{"compound": "orthorhombic Na3PO4", "space_group": "Pnma, no. 62", "method": "r2SCAN", "formation energy per atom [eV per atom]": -2.36, "measured": "Na3PO4 (P-421c): formation enthalpy -1917.4 kJ/mol (298 K)"}
{"compound": "hexagonal BaAgP", "space_group": "P63/mmc, no. 194", "method": "BEEF-vdW", "cell volume per atom [Å³ per atom]": 26.9, "measured": "volume 25.76 Å³/atom (diffraction)"}
{"compound": "tetragonal Ag3VO4", "space_group": "I-42m, no. 121", "method": "r2SCAN", "formation energy per atom [eV per atom]": -1.24}
{"compound": "cubic BN", "system": "uniaxial strain ∥ [110]: -2.4%", "method": "non-SCC DFTB (tight binding)", "cell volume per atom [Å³ per atom]": 6.2, "measured": "unstrained BN (F-43m): volume 5.91 Å³/atom (diffraction)"}
{"compound": "rhombohedral LiCu3Te2", "space_group": "R-3m, no. 166", "method": "r2SCAN", "minimum direct band gap in r2SCAN (starting point of the model) [eV]": 1.01}
{"compound": "orthorhombic BaSr3Fe4O11", "space_group": "Cmmm, no. 65", "method": "r²SCAN+U", "formation energy per atom [eV per atom]": -2.31}
{"compound": "ZrNS", "space_group": "P-3m1", "method": "r²SCAN+rVV10", "cell volume per atom [Å³ per atom]": 15.8}
{"compound": "trirutile CoTa2O6", "method": "PBEsol+DMFT at 600 K, paramagnetic", "largest instantaneous local magnetic moment along one axis from DMFT [μB]": 2.89, "largest long-time local moment (z component, paramagnetic DMFT) [μB]": 2.9, "DMFT band gap in the paramagnetic phase [eV]": 2.7, "measured": "band gap 3.22 eV (trirutile, powder, UV-Vis diffuse reflectance)"}
{"compound": "hexagonal ZrTaNb2N4", "space_group": "P-6m2, no. 187", "method": "r2SCAN", "lowest zone-centre optic mode frequency (negative when imaginary) [cm⁻¹]": 98.59}
{"compound": "trigonal HfZr2N3", "space_group": "P-3m1, no. 164", "method": "isotropic Eliashberg theory in PBEsol", "isotropic Eliashberg Tc [K]": 7.5}
{"compound": "SrLaCr2As4", "space_group": "P21/m", "method": "PBE", "D_calc [g/cm³]": 5.93, "E_hull (compound itself excluded from the hull) [meV atom⁻¹]": 61, "crystal binding energy relative to isolated atoms [eV per atom]": 3.95, "D(EF) [per eV per atom]": 0.47}
{"compound": "alpha-MoCl3", "space_group": "C2/m", "system": "no spin", "method": "r²SCAN+D4", "D_calc [g/cm³]": 3.78, "measured": "MoCl3 (α, C2/m): density 3.74 g/cm³"}
{"compound": "cubic ScTc3C", "space_group": "Pm-3m, no. 221", "method": "r2SCAN", "cell volume per atom [Å³ per atom]": 14.0}
{"compound": "rhombohedral Hg4ZnTe5(11-20) surface", "space_group": "R3m, no. 160", "system": "9.1 Å thick layer", "method": "PBEsol", "computed smallest direct gap [eV]": 0.775}
{"compound": "tetragonal RbCa2Ta3O10", "space_group": "P4/mmm, no. 123", "method": "PBE", "computed electronic band gap [eV]": 2.27}
{"compound": "tetragonal OsO2", "space_group": "P42/mnm, no. 136", "system": "5 GPa", "method": "PBEsol", "basal-plane ρe-ph at room temperature [μΩ cm]": 27.05, "ρph(300 K) along c [μΩ cm]": 31.55, "EPC constant λ": 0.488, "electron mean free path (EMFP) at room temperature [nm]": 7.022, "measured": "OsO2 (P42/mnm) at ambient pressure: resistivity 60 μΩ cm (300 K), resistivity 30.7 μΩ cm (295 K)"}
{"compound": "orthorhombic BaPdP2", "space_group": "Cmcm, no. 63", "method": "r2SCAN", "D_calc [g/cm³]": 5.52, "crystal binding energy relative to isolated atoms [eV per atom]": 4.17, "D(EF) [per eV per atom]": 0.08}
{"compound": "Na2CaSiO4", "space_group": "Pc", "method": "PBEsol", "formation energy per atom [eV per atom]": -2.54}
{"compound": "LiTi2Tc", "space_group": "Fm-3m", "method": "r2SCAN", "cell volume per atom [Å³ per atom]": 14.9}
{"compound": "BiTeCl", "space_group": "P63mc", "method": "vdW-DF3-opt2", "formation energy per atom [eV per atom]": -0.66, "measured": "formation enthalpy -165.2 kJ/mol (298 K, from decomposition vapour pressure data)"}
{"compound": "cristobalite-type BAsO4", "system": "under biaxial strain of +1% in the (001) plane", "method": "r2SCAN", "cell volume per atom [Å³ per atom]": 11.6, "measured": "unstrained BAsO4 (I-4): volume 11.26 Å³/atom (diffraction)"}
{"compound": "orthorhombic ZrGa2", "space_group": "Cmmm, no. 65", "system": "compare: structure", "method": "RPBE", "RPBE band gap [eV]": 0.00}
{"compound": "tetragonal LaTc2Si2", "space_group": "I4/mmm, no. 139", "method": "a learned potential, at 300 K with vibrations, on a structure that the potential relaxed and DFT didn't", "MLIP atomic volume at room temperature with phonon contributions [Å³ per atom]": 18.15}
{"compound": "orthorhombic Ag2CrO4", "space_group": "Fddd, no. 70", "method": "r²SCAN+rVV10", "formation energy per atom [eV per atom]": -1.18, "measured": "Ag2CrO4 (Pnma): formation enthalpy -712.1 kJ/mol (298 K)"}
{"compound": "B1 LaTe", "method": "PBE", "formation energy per atom [eV per atom]": -1.57, "measured": "formation enthalpy -279.2 kJ/mol (298 K, Knudsen effusion mass spectrometry)"}
{"compound": "Na2BaGeO4", "space_group": "I-42m", "method": "r2SCAN", "D_calc [g/cm³]": 4.49, "E_hull (compound itself excluded from the hull) [meV atom⁻¹]": 12, "crystal binding energy relative to isolated atoms [eV per atom]": 4.66}
{"compound": "D022-ScAl3", "method": "r2SCAN", "formation energy per atom [eV per atom]": -0.38, "measured": "ScAl3 (L12 ordered cubic, Pm-3m): formation enthalpy -174 kJ/mol (300 K)"}
{"compound": "cubic SrPb2TeO6", "space_group": "Fm-3m, no. 225", "method": "r²SCANh", "formation energy per atom [eV per atom]": -1.55}
{"compound": "hexagonal TaMoSe2S2", "space_group": "P-6m2, no. 187", "method": "r2SCAN", "lowest principal plasma energy [eV]": 0.97, "fraction of incident solar radiation absorbed by a flat surface [%]": 67, "plasmonic quality factor −ε1/ε2 at 633 nm": 0.00, "633 nm reflectivity [%]": 33, "T_vis (daylight, 10 nm thick film) [%]": 44}
{"compound": "TaTiMo2", "space_group": "Cmm2", "method": "PBEsol", "cell volume per atom [Å³ per atom]": 16.0}
{"compound": "fluorite-type AuAl2", "system": "+2% biaxial strain in (001), no Poisson relaxation", "method": "PBEsol", "ρλ perpendicular to the c-axis [10⁻¹⁶ Ω m²]": 10.14, "ρλ figure of merit for c-axis transport [10⁻¹⁶ Ω m²]": 10.85, "strain-induced change in total energy [meV atom⁻¹]": 10.51, "avg. in-plane stress (+ = tension) [GPa]": 4.461}
{"compound": "hexagonal GdPdZn", "space_group": "P-62m, no. 189", "method": "PBE", "magnetic moment [Bohr magnetons per atom]": 0.00}